First-principles data

According to r²SCAN, cubic Ce4PdGa12 (space group Im-3m, #229) has a cell volume per atom of 19.5 Å³/atom.
At the r²SCAN level, tetragonal HfIr2Ga (space group I4/mmm, #139) shows a minimum optical phonon frequency ω_min at the Γ point (imaginary modes negative) of 122.2 cm-1, a phonon-limited in-plane resistivity ρab at 300 K of 44.89 uOhm cm, a phonon-induced electrical resistivity in the c direction at 300 K of 3.920 uOhm cm, an electron-phonon interaction constant lambda of 0.238 and an electron mean free path at 300 K of 17.00 nm.
According to r²SCAN, Sc3In3Ga2N8 (space group P2/m) (+1.2% biaxial strain in the (010) plane) has a minimum optical phonon frequency ω_min at the Γ point (imaginary modes negative) of -50.21 cm-1, a one-third of the trace of the high-frequency dielectric tensor of 8.604 and a n∞ (orientational average) of 2.933.
At the PBEsol+DMFT at 600 K with a fixed double counting level, MgCoCu (space group P-4m2) (double counting: fixed, bands: pbesol, kelvin: 600) shows a magnetic-ion contribution to the states at the poorer edge of the DMFT gap (0 if there is no gap or a wide band sets it) of 0.00 %.
At the r²SCAN level, monoclinic Sc6As5P (space group C2/m, #12) (remark: metallic, and in good metals electrons carry most of the heat) shows a Pugh's ductility index (B/G) of 1.50, a longitudinal sound velocity of 6.18 km s⁻¹, a transverse wave speed cT of 3.67 km s⁻¹, a Debye velocity of 4.06 km s⁻¹, a θD of 444 K and a glass limit of κ_lat of 1.0 W/m-K.
According to HSE, Sb on Ga's site in amorphous Ga2O3 (mean over sites) (remark: this method missed its lab check; a learned potential made the glass; only 3 of 6 sites gave a value) has a vertical (Franck–Condon) -1 → 0 transition level above the VBM of 3.03 eV and a -1 → 0 charge transition level below the conduction band bottom, atoms fixed in the relaxed structure of charge state -1 of 0.72 eV.
According to r²SCAN, SrYbZn2O2S2 (space group P3m1) has an Yb 5d orbital occupancy per atom of 1.0, an EF-referenced center of mass of the occupied Yb 5d partial DOS of -5.96 eV, an EF-referenced center of mass of the occupied Yb 4f partial DOS of -0.12 eV, a Zn 3d orbital occupancy per atom of 9.9 and an EF-referenced center of mass of the occupied Zn 3d partial DOS of -9.09 eV.
According to r²SCAN+rVV10, V2CSe2 (space group R-3m) has an imaginary part of the dielectric constant due to interband transitions at 0.5 eV of 43, an imaginary part of the dielectric constant due to interband transitions at 0.75 eV of 21, an imaginary part of the dielectric constant due to interband transitions at 1 eV of 20, an imaginary part of the dielectric constant due to interband transitions at 1.25 eV of 14, an imaginary part of the dielectric constant due to interband transitions at 1.5 eV of 12 and an imaginary part of the dielectric constant due to interband transitions at 2 eV of 16.
At the r²SCAN+rVV10 level, tetragonal Ca2LaN (space group P4/nmm, #129) shows a cell volume per atom of 28.9 Å³/atom.
At the r²SCAN level, orthorhombic MoSi3C4 (space group Fmm2, #42) (chemically ordered, Aem2) shows a cell volume per atom of 11.3 Å³/atom.
According to r²SCAN, hexagonal ErCo3B2 (space group P6/mmm, #191) has a cell volume per atom of 10.5 Å³/atom. Measurements on it find a volume of 10.94 Å³/atom (diffraction).
At the r²SCAN+rVV10 level, tetragonal AgCu2SbTe4 (space group I-42m, #121) shows a plasma frequency ωp of 1.14 eV, a Fermi velocity vF (rms) of 3.41 ×10⁵ m/s, a figure of merit ρ0λ of 134 ×10⁻¹⁶ Ω m², a minimum plasma frequency of 1.12 eV, a maximum plasma energy ħω_p of 1.15 eV and a resistivity × MFP along the best axis of 134 ×10⁻¹⁶ Ω m².